| crystal | space group | system | method | remark | result | measured |
|---|---|---|---|---|---|---|
| La2In2I | P6_3/mmc | - | DFT (PBEsol) | - | ω_log 8.7 meV; λ × mean-squared phonon energy 33 meV² | - |
| LiAuGe | P6_3/mmc | - | PBE+D3(BJ) | - | ΔHf -0.41 eV atom⁻¹ | - |
| 2H-tantalum disulfide | - | 2D sheet, number of layers: 1 | vdW-DF-cx | - | energy of cleavage 0.47 J m-2 | - |
| Cs2MnFeH6 | I4/mmm | - | r2SCAN meta-GGA | - | calculated density 4.33 g/cc; energy of cohesion 2.26 eV atom⁻¹ | - |
| β-manganese sulfide | - | - | r2SCAN linear response | - | magnon band width W_mag (linear-response method) 60 meV; Curie-Weiss temperature from linear response -1111 K | Curie-Weiss temperature -982 K (β) |
| rhombohedral perovskite LaNiO3 | - | double counting: following, kelvin: 600 | PBEsol+DMFT at 600 K | - | percentage of magnetic-ion-derived states at the poorer edge of the DMFT gap Eg, reported as 0 if Eg is zero or set by a wide band 13 % | - |
| cubic perovskite cesium cadmium bromide | Pm-3m | - | PW91 | - | average volume per atom 35.7 Å³/atom | volume 30.28 Å³/atom (diffraction) |
| Fr2Fe2U3O13 | R-3m | - | r2SCAN+U | - | site magnetic moment (max.) 3.66 Bohr magnetons; volume magnetization μ0M 0.00 T; min(E_non-FM) − EFM -129 meV per magnetic atom | - |
| LuY2Pt | Pnma | - | a learned potential | - | energy difference E(lowest other structure found) − E(crystal) with both relaxed by an ML potential instead of DFT -7 meV per atom | - |
| zinc-blende InP | F-43m | - | DFT (PBE) | - | computed Eg^dir 0.673 eV | band gap 1.34 eV (zinc blende, 300 K) |
| B2 MgAu | - | uniaxial strain ∥ [001]: -2.4% | EAM (force field) | without LO-TO splitting | highest optical phonon frequency at Γ 258 1/cm | - |
| B2AsN | P-4m2 | - | rSCAN | - | computed VBM–CBM gap 0.16 eV | - |